First-principles data

WAl₅ [R32], +2% (101̄0) biaxial strain | LDA+SOC | DOS near E_F (about ±0.2 eV): 0.274 states/eV per atom | strain energy per atom: 10.95 meV atom⁻¹ | ⟨σ_∥⟩ (tension positive): 5.770 GPa
monoclinic BaBiO₃ [C2/m], +5.4% shear, axes [010] and [100] | PET-OMAD-S (machine-learned potential) | strain energy per atom: 5.289 meV atom⁻¹ | τ_shear: 1.959 GPa
dolomite-type BaSn(BO₃)₂, conduction-band electrons | r2SCAN+SOC | max. power factor/τ (T = 300 K): 3.8 ×10¹⁰ W/(m K² s) | max. power factor/τ (T = 600 K): 12 ×10¹⁰ W/(m K² s) | max. power factor/τ (T = 900 K): 21 ×10¹⁰ W/(m K² s)
YAgS₂ [P4̄2₁m] | r²SCAN | volume per atom: 22 A^3/atom
In₆Se₇ [P2₁/m], oxygen incorporated on the selenium sublattice, site 2e, (x, y, z) = (0.16, 0.25, 0.49), μ limit with the lowest defect E_form | r2SCAN+rVV10 with HSE06 band edges | energy of formation for net charge 0 with the electron chemical potential at the VBM: 0.96 eV
interface between Ni(111) and Nb₂O₅(100) (B-type pentoxide type) | r2SCAN+rVV10 with HSE06 band edges | Schottky barrier to the conduction band: 0.48 eV
SrCaYRuO₆ [P2₁], (101̄) surface plane | r²SCAN | specific surface energy: 1.3 J/m²
La2CoIrO6 [P21/c] | PBEsol+U | highest polar longitudinal optical phonon frequency: 636 1/cm
Mg8Rh2Ga [C2/m] | r²SCAN | width of the hyperbolic frequency range: 0.00 eV | ⟨ε_2^inter⟩ (800–2500 nm): 45
rock-salt LaO [Fm3̄m], (111) surface plane | r2SCAN+rVV10 | specific surface energy: 1.4 J/m²
TmB12C2 [Imma], (110) surface | r²SCAN | specific surface energy: 2.4 J/m²
tetragonal Pr₂NiO₄ [I4/mmm] | r2SCAN+U | mass per unit volume: 7.29 g/cm3 | decomposition energy ΔE_d (compound minus competing phases): 21 meV atom⁻¹
CsDyZnTe₃ [Cmcm] | BEEF-vdW | unit-cell edge length a: 4.470 Å | b lattice parameter: 17.388 Å | c lattice constant: 11.803 Å [experimental value: a = 4.384, b = 16.709, c = 11.619 Å (153 K, diffraction, on the paper's own axes)]
BaRuSbO₆ [P312] | r²SCAN | effective mass of electrons in the (001) plane: 2.2 m_0 | m_e* along c: 6.0 m_0
La₄SnAs₂Te [P2/m] | r2SCAN+rVV10 | average Bader volume per La atom: 24.1 Å^3 | average Bader volume per Sn atom: 43.6 Å^3 | average Bader volume per As atom: 36.5 Å^3 | average Bader volume per Te atom: 42.3 Å^3
Cs₂ZrBr₂F₄ [I4/mmm] | HSE06 | calculated direct band gap: 5.76 eV | calculated band gap including spin-orbit coupling: 5.63 eV | calculated lowest direct bandgap including spin-orbit interaction: 5.64 eV
IrCu₈ [I4/mmm] | r²SCAN | maximum ρλ over the transport axes: 9.99 ×10⁻¹⁶ Ω m²
tetragonal Pt₂MnGa | r²SCAN | per-atom electron population of the occupied Pt(5d) states: 9.0 | E_F-referenced center of mass of the occupied Pt 5d partial DOS: -4.04 eV | per-atom electron population of the occupied Mn(3d) states: 5.5 | E_F-referenced center of mass of the occupied Mn 3d partial DOS: -3.21 eV | per-atom electron population of the occupied Ga(4s) states: 1.2 | E_F-referenced center of mass of the occupied Ga 4s partial DOS: -7.78 eV
Sr₂BiNiO₆ [I4/m] | r2SCAN+U | average vibrational frequency of the strontium atoms: 130 1/cm | average vibrational frequency of the bismuth atoms: 160 1/cm | average vibrational frequency of the nickel atoms: 268 1/cm | average vibrational frequency of the oxygen atoms: 360 1/cm
Cu₂CdSiTe₂S₂ [Fmm2], indium incorporated on the cadmium sublattice, at the allowed chemical potentials that minimize its formation energy | r2SCAN with HSE06 band edges | midgap formation energy: 0.67 eV
Sb₂O₂Se [I4/mmm] | r²SCAN | calculated bandgap energy: 0.2 eV
TmPO₄ [I4₁/amd] | vdW-DF-cx | ΔE_f: -3.2 eV atom⁻¹ [experimental value: formation enthalpy -1965 kJ/mol (powder, 298.15 K, oxide-melt solution calorimetry)]
V3MoB4 [Pmm2] | r²SCAN | unscreened plasma frequency: 4.66 eV | rms band velocity at the Fermi level: 4.48 ×10⁵ m/s | resistivity–mean free path product (ρλ): 10.8 ×10⁻¹⁶ Ω m² | lowest plasma frequency ω_p: 3.85 eV | largest principal value of ω_p: 5.56 eV | figure of merit ρλ along the optimal transport axis: 8.01 ×10⁻¹⁶ Ω m²
Sc₃FeCo₈ [R3m] | r²SCAN | Fe magnetic moment: 3.19 μ_B